First-principles data

In experiments on CdS (P63mc), the band gap is 2.42 eV (wurtzite, at Γ).
Task: estimate the r²SCANh result for greenockite (cadmium(II) sulfide).
Answer: calculated smallest valence-to-conduction band separation at the same k-point 2.22 eV

Q: What does hybrid DFT (HSE06) give for LiYZrON2 (space group Imm2)?
A: The calculated smallest valence-to-conduction band separation at the same k-point is 2.87 eV and the calculated fundamental gap including spin–orbit effects is 2.79 eV.

Q: What does hybrid DFT (HSE06) give for yttrium oxytungstate (space group P2_12_12_1)?
A: The calculated smallest valence-to-conduction band separation at the same k-point is 4.85 eV.

When SnO (P4/nmm) is measured, the smallest direct gap is 2.27 eV.
Q: What does GW (G₀W₀@HSE06) give for alpha-stannous oxide (space group P4/nmm)?
A: The calculated smallest valence-to-conduction band separation at the same k-point is 3.11 eV, the QP weight at the VBM is 0.80 and the Z factor at the conduction band edge is 0.82.

As measured, BaHgSe2 (Pmc21) has a band gap of 1.56 eV (optical diffuse reflectance spectroscopy).
Q: What does r²SCAN+rVV10 give for BaHgSe2 (space group Pmc2_1)?
A: The calculated smallest valence-to-conduction band separation at the same k-point is 1.20 eV and the calculated fundamental gap including spin–orbit effects is 1.08 eV.

Q: What does hybrid DFT (HSE06) give for ZnNiOS (space group P6_3mc)?
A: The calculated smallest valence-to-conduction band separation at the same k-point is 2.82 eV.

Task: estimate the hybrid DFT (HSE06) result for La2CrO2Se2 (space group P-1).
Answer: calculated smallest valence-to-conduction band separation at the same k-point 2.14 eV

Q: What does r²SCAN+rVV10 give for CuInGa4Se8 (space group P-42m)?
A: The calculated smallest valence-to-conduction band separation at the same k-point is 0.82 eV.

Task: estimate the r²SCAN+U result for HfVO4 (space group C2/m).
Answer: calculated smallest valence-to-conduction band separation at the same k-point 1.48 eV

Q: What does hybrid DFT (HSE06) give for ordered Cs1.5Na0.5WO4 (space group P-3m1)?
A: The calculated smallest valence-to-conduction band separation at the same k-point is 6.66 eV, the calculated fundamental gap including spin–orbit effects is 6.58 eV and the calculated minimum direct band gap with spin-orbit coupling is 6.65 eV.

Task: estimate the hybrid DFT (HSE06) result for C8H9ClO2 (space group Pnma).
Answer: calculated smallest valence-to-conduction band separation at the same k-point 4.77 eV and calculated fundamental gap including spin–orbit effects 4.62 eV

Q: What does hybrid DFT (HSE06) give for ThH2Br2 (space group R-3m)?
A: The calculated smallest valence-to-conduction band separation at the same k-point is 3.88 eV, the calculated fundamental gap including spin–orbit effects is 3.54 eV and the calculated minimum direct band gap with spin-orbit coupling is 3.71 eV.

Task: estimate the hybrid DFT (HSE06) result for Ca2SiF8 (space group C2/m).
Answer: calculated smallest valence-to-conduction band separation at the same k-point 9.57 eV and calculated fundamental gap including spin–orbit effects 9.57 eV

Task: estimate the r²SCAN+U result for Rb3MnO3 (space group P2_1/c).
Answer: calculated smallest valence-to-conduction band separation at the same k-point 2.07 eV

Task: estimate the r²SCAN+U result for K4MnO4 (space group P-1).
Answer: calculated smallest valence-to-conduction band separation at the same k-point 1.14 eV

Task: estimate the HSE06+D3 result for MgMo2(OH)Te4Br (space group P3m1).
Answer: calculated smallest valence-to-conduction band separation at the same k-point 0.96 eV, density 6.97 g/cm^3 and ΔE vs. competing phases 66 meV/atom

Q: What does r²SCAN+U give for Cu2Mg(PO4)2 (space group P-1)?
A: The calculated smallest valence-to-conduction band separation at the same k-point is 2.47 eV.

Q: What does hybrid DFT (HSE06) give for Cs2La2Ti3O10 (space group Fmm2)?
A: The calculated smallest valence-to-conduction band separation at the same k-point is 3.80 eV and the calculated fundamental gap including spin–orbit effects is 3.54 eV.

Q: What does hybrid DFT (HSE06) give for BaAs2O6 (space group P6_3/mcm)?
A: The calculated smallest valence-to-conduction band separation at the same k-point is 5.74 eV and the calculated fundamental gap including spin–orbit effects is 5.43 eV.

In the lab, CrTe3 (P21/c) shows a band gap of 0.9 eV (monolayer, film, approximate, MBE-grown).
Task: estimate the hybrid DFT (HSE06) result for chromium tritelluride (space group P2_1/c).
Answer: calculated smallest valence-to-conduction band separation at the same k-point 0.90 eV and calculated fundamental gap including spin–orbit effects 0.85 eV

Task: estimate the r²SCAN+rVV10 result for Sr3SnN (space group C2/m).
Answer: calculated smallest valence-to-conduction band separation at the same k-point 0.56 eV and calculated fundamental gap including spin–orbit effects 0.27 eV

Q: What does hybrid DFT (HSE06) give for RbNa2CrF8 (space group P-1)?
A: The calculated smallest valence-to-conduction band separation at the same k-point is 3.35 eV.

Q: What does DFT (r2SCAN) give for cubic perovskite strontium lithium hydride?
A: The calculated smallest valence-to-conduction band separation at the same k-point is 3.45 eV.

Q: What does hybrid DFT (HSE06) give for BiAuF6 (space group P4_12_12)?
A: The calculated smallest valence-to-conduction band separation at the same k-point is 2.98 eV, the calculated fundamental gap including spin–orbit effects is 2.96 eV and the calculated minimum direct band gap with spin-orbit coupling is 2.96 eV.